Calculated properties

With r²SCAN+rVV10, we obtain for Np<sub>2</sub>Rb<sub>3</sub>S<sub>7</sub> (Cmmm) a calculated band gap of 0.00 eV.

With PBEsol+DMFT, we obtain for TiCo4Pt (F-43m) a calculated band gap of 0.00 eV.

Calculations on NbCuO<sub>3</sub> (C2/m) with DFT-HSE06 yield a calculated band gap of 2.21 eV. As measured, it has a band gap of 1.89 eV (powder, diffuse reflectance).

Calculations on GaHoO<sub>3</sub> (Pnma) with DFT-HSE06 (remark: 4f levels left out) yield a calculated band gap of 5.81 eV.

Calculations on ordered NiGe<sub>0.25</sub>Si<sub>0.75</sub> (P2<sub>1</sub>/m) with DFT-HSE06 yield a calculated band gap of 0.00 eV.

Calculations on KLiPaCl6 (P-31c) with DFT-HSE06 yield a calculated band gap of 3.47 eV.

With DFT-HSE06, we obtain for the (001) face of CdNa<sub>2</sub>SiSe<sub>4</sub> (I-42m) (film thickness 9.9 Å) a calculated band gap of 0.66 eV.

Calculations on Cd<sub>2</sub>MgCs<sub>2</sub>Te<sub>4</sub> (C2/m) with DFT-HSE06 yield a calculated band gap of 2.48 eV.

With HSE06+D3(BJ), we obtain for C<sub>7</sub>H<sub>7</sub>Cl<sub>2</sub>CuN<sub>7</sub> (P-1) a calculated band gap of 2.77 eV.

Calculations on RbLiSr2Br6 (R3) with DFT-HSE06 yield a calculated band gap of 5.72 eV.

With DFT-PBEsol, we obtain for ZrNbN2 (P4/mmm) (+2.25% shear strain between [110] and [001]) a calculated band gap of 0.00 eV.

With B3LYP, we obtain for Sr2Bi2O5 (Pnma) a calculated band gap of 3.73 eV.